Calculated properties

Measurements on ZrW2O8 (P213) find a band gap of 4.0 eV. According to HSE06 hybrid DFT, monoclinic ZrW2O8 (C2/c, monoclinic) has a calculated E_gap of 4.77 eV.
At the r2SCAN meta-GGA level, hexagonal Nd3CuGeS7 (P6_3, hexagonal) shows a maximum polar LO phonon wavenumber of 437 cm-1.
According to r2SCAN meta-GGA, monoclinic CuNb3O8 (P2_1/c, monoclinic) (at a temperature of 300 K) has a median free path of the heat carriers of 15 nm, a median group velocity v_g of the heat carriers of 2.7 km s⁻¹ and a median phonon scattering time for heat-carrying modes of 5.4 ps.
According to r2SCAN meta-GGA, orthorhombic Er3Rh3Ga8 (Immm, orthorhombic) has a volume per atom of 17.5 Å^3/atom.
At the r2SCAN meta-GGA level, trigonal YScAu2Si2 (P3m1, trigonal) shows a perceptual lightness L* of 80, a CIELAB red-green coordinate a* of 0.00, a CIELAB b* of 4 and a CIELAB chroma C* of 4.
According to DFT-LDA, rhombohedral Ti2GaZn3 (R-3m, rhombohedral) has a magnetization M of 0.00 Bohr magnetons per atom.
According to r2SCAN meta-GGA, tetragonal Zr2CrSi2 (P4/mbm, tetragonal) has a calculated E_gap of 0.00 eV.
According to r2SCAN meta-GGA, monoclinic La5Zn4 (C2/m, monoclinic) has a ΔE_f of -0.23 eV per atom.
According to HSE06 hybrid DFT, monoclinic Li3Sm2DySe6 (C2/m, monoclinic) (remark: 4f levels left out) has a calculated E_gap of 2.24 eV.
According to r2SCAN meta-GGA, CaSnWO6 (P312) has a frequency of the lowest Γ-point optical mode (negative values denote imaginary frequencies) of 65.21 cm-1, a one-third of the trace of the high-frequency dielectric tensor of 4.073, a polarization-averaged long-wavelength refractive index of 2.018 and an optical anisotropy Δn (n_e − n_o) of -0.317.
According to PBEsol+DMFT, v_Co^{0} in tetragonal LaCoGeN (P4/nmm, tetragonal) (32-atom host supercell) has a largest long-lived d-shell local moment in the paramagnetic state of 0.266 μ_B and a highest instantaneous on-site magnetic moment of the d electrons of 1.409 μ_B.
At the r2SCAN+rVV10 level, orthorhombic Rb2HfS4 (Pbca, orthorhombic) shows a distance to the convex hull of 0.0 meV/atom, a cohesive energy of the solid of 4.47 eV per atom, a density of 4.15 g/cm³ and an E_form (SOC) of -1.520 eV per atom.
According to r2SCAN+rVV10, HgSnSe (Cmcm) has a Re ε_r at 633 nm wavelength of 15 and a dielectric loss factor ε″ at 633 nm wavelength of 23.
At the r2SCAN+rVV10 level, scandium diboride (10-11)/copper(111) shows a work of separation W_sep of 3.14 J m-2, a shortest distance across the interface of 2.11 Å and a contact potential difference V_CPD of -1.12 eV.
According to r2SCAN meta-GGA, Al on Hf's site next to Ti on Hf's site in HfO2 (Pca21) (remark: the host may rearrange around Al_Hf–Ti_Hf(+1)) has a (+1/0) CTL above the VBM of 0.01 eV.
At the SCAN level, Al4P2AsSb (Pmm2) shows a hole effective mass (harmonic mean over directions) of 0.361 m₀.